compound & symmetry & theory & energy above the convex hull [meV atom⁻¹] & E_coh [eV/atom] & ρ_calc [g/cm^3] & SOC-corrected formation energy [eV/atom] & lab value \\
\hline
triclinic HfTiO₄ & P1 & r2SCAN & 29 & 7.27 & 7.18 & -3.533 & HfTiO4 (Pbcn): density 7.21 g/cm³; HfTiO4 (orthorhombic alpha-PbO2 type, disordered, Pbcn): formation enthalpy -3.513 eV/atom (powder, 298 K, oxide-melt solution calorimetry with tabulated oxide enthalpies) \\
trigonal Rb₂SnSb₂Se₆ & P-3 & r²SCAN+rVV10 & 6 & 3.17 & 4.76 & -0.715 & - \\